Calculated properties

- AlSbAs (As fraction 0.364) in F-43m, random mixed crystal: HSE06 computed band gap 1.75 eV
- Cs2Pu2ZrS6 in C2/m: r2SCAN+rVV10 energy above hull 19 meV/atom, cohesive energy 4.97 eV/atom, density 5.11 g/cm³, formation energy with spin-orbit coupling -1.923 eV/atom
- BaThP2 in R-3m, temperature: 300: r2SCAN lattice thermal conductivity along c at 300 K by the Boltzmann equation in r2SCAN 5.75 W/(m K)
- CeRu4P12 in Im-3: r2SCAN mean phonon frequency 291 cm-1, Debye temperature of the mean phonon frequency 559 K, widest phonon gap 18 cm-1, zero point energy 54.2 meV/atom, isochoric specific heat at 298 K 0.388 J/(g K)
- beta-molybdenum digermanide in I4/mmm, electrons in the conduction band: HSE06 + SOC Seebeck coefficient at 300 K (doping 1e+18 per cm³) 2 μV/K, Seebeck coefficient at 300 K (doping 1e+19 per cm³) 2 μV/K, Seebeck coefficient at 300 K (doping 1e+20 per cm³) 0 μV/K, Seebeck coefficient at 300 K (doping 1e+21 per cm³) -30 μV/K
- AgInAl4Te8 in C2: r2SCAN+rVV10 shifted to the HSE06 gap refractive index at long wavelengths 2.78, electronic permittivity 7.74, refractive index at 589 nm 3.14, birefringence at long wavelengths 0.025, birefringence at 589 nm 0.068, onset of direct absorption at 1 per μm 1.84 eV
- Zr3Ir2Cu in Cmmm: r2SCAN computed band gap 0.00 eV
- CeScCl5 in P21/m: r2SCAN+U magnetisation 0.13 T
- C49-TiSi2/Si(111) contact, with interfacial Al: r2SCAN with HSE06 band edges (remark: this method failed its lab check) electron barrier 0.47 eV, hole barrier 0.65 eV
- AlN/AlGaN (Al fraction 0.375) heterojunction, (0001) orientation, at the in-plane lattice constant of GaN: HSE06 + SOC electron barrier from the first layer into the second -0.944 eV, computed first layer's gap 5.080 eV, computed second layer's gap 3.881 eV
- Zn2SnSiAs4 in I-42m, electrons in the conduction band: r2SCAN + SOC (remark: The undoped crystal's own electrons and holes change the coefficient by 10 μV/K or more up to 10¹⁸ per cm³ at 600 K and up to 10¹⁹ at 900 K, and the second set's often at heavier doping and lower temperature too. Those values hang on the gap, and on giving electrons and holes the same relaxation time. r2SCAN usually makes a gap too narrow. HSE06 gives these bands a gap of 0.69 eV) Seebeck coefficient at 600 K (doping 1e+18 per cm³) -274 μV/K, Seebeck coefficient at 600 K (doping 1e+19 per cm³) -240 μV/K, Seebeck coefficient at 600 K (doping 1e+20 per cm³) -97 μV/K
- Cu3AsS4 in Pmn21: r2SCAN volume 18.1 Å³ per atom [experimental value: volume 18.46 Å³/atom (diffraction)]